Compound & Space group & System & Method & Remark & Result & experiment \\
\hline
Ga5PAs3Sb & Cm & - & DFT-HSE06 & - & calculated minimum vertical band gap 1.115 eV & - \\
ordered Cs0.8K0.2F & I4 & - & SCAN & - & calculated minimum vertical band gap 6.180 eV & - \\
CaBiSe3 & C2/m & - & HISS+SOC & - & calculated minimum vertical band gap 1.338 eV & - \\
yttrium disulfide (YS2) & C2/m & cell parameters taken from LuS2 & WC & - & calculated minimum vertical band gap 1.897 eV & - \\
CaHgI2 & R-3m & +1.5% biaxial strain in the (11-20) plane & TASK & - & calculated minimum vertical band gap 4.981 eV & - \\
bcc sulphur hexafluoride & - & at 4 GPa & GW (G0W0 from HSE06) & - & calculated minimum vertical band gap 13.36 eV & - \\
AlB2N3 & Cm & at 7.5 GPa & r2SCAN+rVV10 & - & calculated minimum vertical band gap 3.837 eV & - \\
ScGe3O6H3 & R3m & - & GLLB-SC & - & calculated minimum vertical band gap 3.994 eV & - \\
K2SrSnS4 & I-42m & -1.5% biaxial strain in the (001) plane & DFT-HSE06 & - & calculated minimum vertical band gap 3.524 eV & - \\
Na2MgHgF6 & R3 & - & evGW0@r2SCAN & - & calculated minimum vertical band gap 7.165 eV & - \\
Fr6Te2SeS & P3 & - & DFT-HSE06 & - & calculated minimum vertical band gap 2.387 eV & - \\
As2TeSeBr2 & Pm & - & HSE06+D3 & - & calculated minimum vertical band gap 1.363 eV & - \\
stannic oxide (SnO2) & P-3m1 & - & DD-r2SCANH & - & calculated minimum vertical band gap 5.025 eV & SnO2 (P42/mnm): band gap 3.6 eV (bulk) \\
InAl3N4 & Pm & +1% biaxial strain in the (001) plane & DFT-PBEsol & - & calculated minimum vertical band gap 2.040 eV & - \\
Ba2Sc2O5 & P4/mmm & at 20 GPa & DFT-PBEsol & - & calculated minimum vertical band gap 1.695 eV & - \\
ε-iron monosilicide & - & at 4 GPa & PBE0 & - & calculated minimum vertical band gap 1.965 eV & FeSi (cubic FeSi (B20), P213) at ambient pressure: smallest direct gap 0.07 eV (single crystal, 7 K, spectroscopic ellipsometry) \\
ScAgP2Se6 & P-31c & sheet, 3 layers & HSE06+D3 & doubtful: the cell may not be fully relaxed & calculated minimum vertical band gap 2.691 eV & - \\
MgSn3C4N8 & R-3m & cell parameters taken from MgZn3C4N8 & DFT-HSE06 & doubtful & calculated minimum vertical band gap 1.126 eV & - \\
As2SSe2 & C2/m & - & evGW0@r2SCAN & - & calculated minimum vertical band gap 1.418 eV & - \\
GaAl6P6Sb & R3m & - & DFT-HSE06 & - & calculated minimum vertical band gap 0.920 eV & - \\
Ga3Al2NP4 & - & thin film exposing the (010) face, thickness: approx. 8 Å, indexing: ordered cell & DFT-HSE06 & - & calculated minimum vertical band gap 2.361 eV & - \\
Ga3AsSb2 & P3m1 & at 8 GPa & DFT-HSE06 & - & calculated minimum vertical band gap 0.351 eV & - \\
PbAt2 & - & sheet, two layers, parallel, At over a deeper At & LDA (VWN) & - & calculated minimum vertical band gap 1.796 eV & - \\
ordered Sn0.5Ge0.5O2 & Pnc2 & - & N12-SX & - & calculated minimum vertical band gap 3.698 eV & - \\
MgLa2GeO6 & R-3 & at 10 GPa & PBE0 & - & calculated minimum vertical band gap 6.896 eV & - \\
magnesium orthosilicate (Mg2SiO4) & I-42d & - & DD-r2SCANH & - & calculated minimum vertical band gap 8.765 eV & Mg2SiO4 (forsterite, Pnma): band gap 8.7 eV (300 K, normal-incidence specular reflectance) \\
Mg2NaAlTe4 & I-42m & - & DFT-HSE06 & - & calculated minimum vertical band gap 3.056 eV; m_h* (harmonic average over directions) 0.485 m_0 & - \\
MgCdSSe & Pmc21 & (010) surface, 14.4 Å film & HISS & - & calculated minimum vertical band gap 3.161 eV & - \\
Sr2CaCl6 & Immm & - & HSE06+D3 & - & calculated minimum vertical band gap 6.635 eV & - \\
SrCF & C2/m & - & HISS & - & calculated minimum vertical band gap 5.875 eV & - \\
Ag2AlAsS4 & P1 & (001) biaxial strain, ε = +2.4% & HLE17 & - & calculated minimum vertical band gap 1.990 eV & - \\
Al3B4P5As2 & Imm2 & (010) biaxial strain, ε = +0.75% & DFT-r2SCAN & - & calculated minimum vertical band gap 0.193 eV & - \\